With PET-OMAD-S (machine-learned potential), we obtain for MoGeSi in I4mm (remark: without LO-TO splitting) a highest optical phonon frequency at Γ of 346 cm-1.
With DFT (r2SCAN), we obtain for ScSe in Fm-3m (on the lattice of LaSe) (remark: without LO-TO splitting) a highest optical phonon frequency at Γ of 71 cm-1.
With DFT (PBE), we obtain for Ag substituting for Mg in MgCdSn2O6 in R3 (1 in 4) an a of 5.482 Å, a c lattice constant of 14.81 Å, an average bond length at the dopant site (6 nearest neighbors) of 2.313 Å and a per-atom volume change ΔV/V0 of 2.153 %.
With DFT (r2SCAN), we obtain for CsRbHfF6 in F-43m an E_f of -3.7 eV/atom.
With DFT (PBE), we obtain for WGeSi in I4mm a DOS within ~0.4 eV of EF of 0.191 states/eV per atom.
Calculations on Sc3Ti5Nb8 in Pm-3m with DFT (r2SCAN) yield a mass per unit volume of 6.26 g/cc, a formation energy with respect to competing phases of 207 meV per atom, a cohesive energy of the solid of 5.23 eV/atom and an electronic density of states at the Fermi level N(EF) of 1.48 per eV per atom.
Calculations on TiFeLiO4 in Cm with r2SCAN+U yield a calculated minimum vertical gap between the valence and conduction bands of 2.36 eV.
With DFT (PBEsol), we obtain for CuRhTi2 in P4mm a lowest zone-centre optic mode frequency (negative when imaginary) of 155.2 cm-1.
Calculations on anti-CdI2-type Ta2C (under 9 GPa pressure) with DFT (PBEsol) yield a DOS within ~0.2 eV of EF of 0.229 states/eV per atom, a Fermi-surface average of vF of 4.409 10⁵ m/s, a free-carrier plasma energy averaged over all directions of 3.682 eV, an in-plane Drude plasma frequency of 3.563 eV, a directionally averaged resistivity–mean free path product of 22.11 10⁻¹⁶ Ω m² and a basal-plane ρλ of 23.54 10⁻¹⁶ Ω m².
Calculations on MnBaSi2O6 in P21 with r2SCAN+U yield a max. atomic moment of 4.12 μ_B, a Js of 0.00 T and an energy by which FM order is favored over the best competing order of -20.8 meV per magnetic atom.
Calculations on face-centered cubic Ir (under uniaxial strain of +3.6% in the [001] direction, other dimensions fixed) with DFT (PBEsol) yield an e-ph resistivity at 300 K (I ∥ ab) of 5.541 μΩ cm, a phonon-limited resistivity along the c axis at 300 K of 5.277 μΩ cm, a λe-ph of 0.461 and an electronic mean free path ℓ at 300 K of 7.408 nm. In the lab, Ir (Fm-3m) shows a resistivity of 4.93 μΩ cm (273 K, ideal pure strain-free limit, residual resistivity subtracted). In the lab, unstrained Ir (Fm-3m) shows a resistivity of 5.3 μΩ cm (293 K) and an electron–phonon coupling constant of 0.34 (by McMillan's formula, inverted McMillan formula from Tc and the Debye temperature).
With DFT (PBEsol), we obtain for AlMgSiN3 in Cc a k²_max (thickness-shear mode) of 11.1 %, a maximum effective transverse piezoelectric coefficient e31,f of 1.42 C/m² and a (e31,f²/ε)_max of 19.1 GPa.
With DFT (r2SCAN), we obtain for Ca4PbO5 in R-3m a mass per unit volume of 5.11 g/cc and a cohesive energy of the solid of 5.30 eV/atom.
Calculations on In2AlN3 in P-3m1 with GW (G0W0 from PBEsol) yield a calculated Eg of 2.0 eV.
Calculations on rock-salt SrO with DFT (PBEsol) yield a longitudinal wave speed cL in a polycrystal of 5.847 km s⁻¹, a polycrystalline transverse sound velocity of 3.433 km s⁻¹ and an elastic Debye temperature θD of 441.4 K. When it is measured, the longitudinal speed of sound is 5.77 km/s (rock salt, polycrystal), the transverse speed of sound is 3.43 km/s (rock salt, single crystal, 300 K, Hill average from single-crystal constants, ultrasonic pulse) and the Debye temperature is 438.5 K (rock salt, 296 K, from elastic constants, Hill average of single-crystal elastic constants, ultrasonic pulse).
Calculations on CoTa4Ge in I422 with DFT (r2SCAN) yield a net spin moment of 0.0 Bohr magnetons per atom.